First-principles data

## Ti5Ga (space group Cmmm)
MACE-MPA-0 (machine-learned potential) results
remark: without LO-TO splitting
highest Γ-point phonon frequency: 198 cm⁻¹

## LaY2LuO6 (space group P3m1)
MACE-MPA-0 (machine-learned potential) results
remark: without LO-TO splitting
highest Γ-point phonon frequency: 555 cm⁻¹

## Mg4InSn (space group P4/mmm)
PET-MAD-S 1.6 (machine-learned potential) results
remark: without LO-TO splitting
highest Γ-point phonon frequency: 259 cm⁻¹

## KAlSiO4 (space group I-4)
PBEsol results
remark: without LO-TO splitting
highest Γ-point phonon frequency: 1003 cm⁻¹

## Cd3HgZn3Se7 (space group R3m)
r2SCAN results
remark: without LO-TO splitting
highest Γ-point phonon frequency: 234 cm⁻¹

## B19′ NiTi, shear strain of +1.2% between the [100] and [010] directions
MEAM (force field) results
remark: doubtful: it relaxed to a cell whose proportions differ from the given one's by over 8%; without LO-TO splitting
highest Γ-point phonon frequency: 310 cm⁻¹

## Cu2NI (space group P-6m2)
SevenNet-0 (machine-learned potential) results
remark: without LO-TO splitting
highest Γ-point phonon frequency: 728 cm⁻¹

## GaPSe2S2 (space group P1)
r2SCAN+rVV10 results
remark: without LO-TO splitting
highest Γ-point phonon frequency: 522 cm⁻¹

## SrZn2O3 (space group Immm)
PBEsol results
remark: without LO-TO splitting
highest Γ-point phonon frequency: 580 cm⁻¹

## Zn2Sn2As3N (space group C2)
r2SCAN results
remark: without LO-TO splitting
highest Γ-point phonon frequency: 510 cm⁻¹

## PbEr2S4 (space group Pnma)
r2SCAN results
remark: without LO-TO splitting
highest Γ-point phonon frequency: 338 cm⁻¹

## wurtzite ZnO (space group P63mc), +1% uniaxial strain along [1-100], other dimensions held
PBEsol results
remark: without LO-TO splitting
highest Γ-point phonon frequency: 522 cm⁻¹
measured: ZnO (P63mc): highest zone-centre phonon = 552 cm⁻¹ (the silent B1 mode, at 10 K, by inelastic neutron scattering, on a single crystal)

## NbTa2C2 (space group R-3m)
PBEsol results
remark: without LO-TO splitting
highest Γ-point phonon frequency: 644 cm⁻¹

## Ca4As2HI (space group R-3m)
PBEsol+D3 results
remark: without LO-TO splitting
highest Γ-point phonon frequency: 683 cm⁻¹

## Al3P2As (space group I-4m2)
PBEsol results
remark: without LO-TO splitting
highest Γ-point phonon frequency: 437 cm⁻¹

## Pd5Ni2Sb (space group I4/mmm)
PBEsol results
remark: without LO-TO splitting
highest Γ-point phonon frequency: 238 cm⁻¹